Simulation summary

With r2SCAN, we obtain for K₂FeP₂S₆ [P2₁/c] a main component V_zz of the EFG tensor at K of -1.04 ×10²¹ V/m², an asymmetry parameter of the electric field gradient at K of 0.42, an unsigned quadrupole coupling constant (QCC) of K of 1.51 MHz, a highest NQR transition frequency for K of 0.776 MHz, a main component V_zz of the EFG tensor at Fe of 15.2 ×10²¹ V/m² and an asymmetry parameter of the electric field gradient at Fe of 0.66.
Calculations on NaTl-type LiZn [Fd3̄m] with r2SCAN yield a mean atomic volume of 14.2 A^3/atom. When it is measured, the volume is 15.14 Å³/atom (diffraction).
With r2SCAN, we obtain for TiNi₂Pt [P4/mmm] ((001) plane strained biaxially by -1.5%) a lattice strain Δd/d_0 of the (001) planes of 1.483 %.
With r²SCAN+rVV10, we obtain for MnAsS₄ [C2/m] (calculated at 300 K) (remark: metallic, and in good metals electrons carry most of the heat; the lattice part leaves out scattering by electrons, so may be too high) a single-grain lattice thermal conductivity κ_l (a axis, 100 nm grain) of 1.2 W/m-K, a lattice thermal conductivity κ_L of an individual 100 nm crystallite along the b axis of 13 W/m-K and a lattice thermal conductivity κ_L of an individual 100 nm crystallite along the c axis of 13 W/m-K.
Calculations on NiSe₂ [P6₃/mmc] with HSE06 yield a theoretical bandgap of 0.00 eV.
Calculations on CaAu₈Al₄ [I4/mmm] with r2SCAN yield an incompressibility of 112 GPa.
With HSE06 + SOC, we obtain for conduction electrons in ZnIn₂Se₂S₂ [P1] a max. power factor/τ (T = 300 K) of 1.7 ×10¹⁰ W/(m K² s), a max. power factor/τ (T = 600 K) of 4.7 ×10¹⁰ W/(m K² s) and a max. power factor/τ (T = 900 K) of 8.3 ×10¹⁰ W/(m K² s).
Calculations on amorphous Ga40In31Hf29 oxide with r²SCAN+rVV10 (remark: a learned potential made the glass) yield an average Born dynamical charge of gallium of 3.01 e, an average Born dynamical charge of hafnium of 4.83 e, an average Born dynamical charge of indium of 3.32 e and an average Born dynamical charge of oxygen of -2.21 e.
With r2SCAN, we obtain for InIrSe₃ [C2/m] (calculated at 300 K) a 50% thermal conductivity accumulation frequency of 33 cm^-1 and a 90% thermal conductivity accumulation frequency of 81 cm^-1.
With r²SCAN+rVV10, we obtain for cubic Pd₃Sn(100) on an α-MoB(001) substrate a work of separation of 3.89 J/m2, a shortest interatomic distance across the interface of 2.03 Å and a ΔΦ (Pd₃Sn relative to MoB) of 0.33 eV.
Calculations on Ca3Mg4Zn4 [Immm] with r2SCAN yield a minimum Zn–Zn interatomic distance of 2.66 Å, a Mg–Zn nearest-neighbor distance of 2.78 Å and a Ca–Zn nearest-neighbor distance of 3.16 Å.
Calculations on CuCoF5 [Immm] with r²SCAN+U yield a convex hull distance ΔE_hull of 96 meV atom⁻¹ and a ρ of 3.97 g/cm^3.
Calculations on wurtzite BeS with r2SCAN yield a largest electro-optic tensor element r_ij of 0.46 pm/V, a (n³r)_max of 5.11 pm/V and a max. EO figure of merit n³r/ε_r (ε_r parallel to the field) of 0.70 pm/V.
Calculations on Ag₂SiSeTe₂ [Cmc2₁] ((100) plane strained biaxially by +1.6%, remaining dimensions unchanged) with PBEsol (remark: doubtful: the gap is so narrow that the bands may be crossed or inverted) yield a theoretical bandgap of 0.09 eV.
Calculations on the (100) surface of KBH₄ [P4₂/nmc] (d_slab = 9.3 Å) with r2SCAN yield a theoretical bandgap of 6.17 eV.
Calculations on K₂PrBiS₄ [P2/m] with r²SCAN+rVV10 shifted to the HSE06 gap (remark: 4f levels left out) yield a threshold energy for direct absorption of 1 per micrometer of 3.06 eV, a theoretical absorption onset energy minus bandgap of 0.26 eV, a threshold energy for direct absorption of 10 per micrometer of 3.63 eV, a linear absorption coefficient (direct transitions, 589 nm) of 0.00 per μm and an ideal solar cell efficiency for a 0.5 μm thick absorber with direct absorption only of 3.9 %.
With r²SCAN+rVV10 with HSE06 band edges, we obtain for P42/mnm TiO2(100) on F-43m AlAs(100) a valence band offset (TiO₂ relative to AlAs) of -2.75 eV and a conduction band offset (TiO₂ relative to AlAs) of -1.36 eV.
Calculations on BaSr₃Ag [Pm3̄m] with r2SCAN yield an intensity reflection coefficient at 450 nm of 43 %, an intensity reflection coefficient at 550 nm of 59 %, an intensity reflection coefficient at 633 nm of 54 % and an intensity reflection coefficient at 650 nm of 55 %.
With r²SCAN with HSE06 band edges, we obtain for N replacing O (N_O) in DyMoO₄Cl [C2/m] (Wyckoff position 8j (0.2, 0.31, 0.15), chemical potential limit giving the lowest defect formation energy) an E_form (E_F at midgap) of 2.75 eV.
Calculations on stannite Cu2ZnSiS4 [I-42m] with r2SCAN yield a lattice contribution to the thermal conductivity at 300 K, maximized over direction (Boltzmann equation, r2SCAN functional) of 8.04 W/m-K.
With HSE12s, we obtain for Sr₂GaO₄ [I4/mmm] (in the Sr₂AlO₄ lattice) (remark: doubtful: the average over energy may be far from the value at the Fermi level itself, and can even change the other way) a density of states within about 0.2 eV of the Fermi energy of 0.893 states/eV per atom.
With r2SCAN, we obtain for La₂ScSnC [P4/mmm] a mean interband ε″ (800–2500 nm) of 18.
With r2SCAN, we obtain for Zr₃Rh₄Zn [R3̄m] a bulk resistivity times mean free path along the axis where the product is largest of 11.3 ×10⁻¹⁶ Ω m².
Calculations on Mg vacancy in Mg3As2 [Ia-3] with r²SCAN with HSE06 band edges yield a (2-/-) CTL above the VBM of 0.93 eV and a (2-/-) CTL below the CBM of 1.12 eV.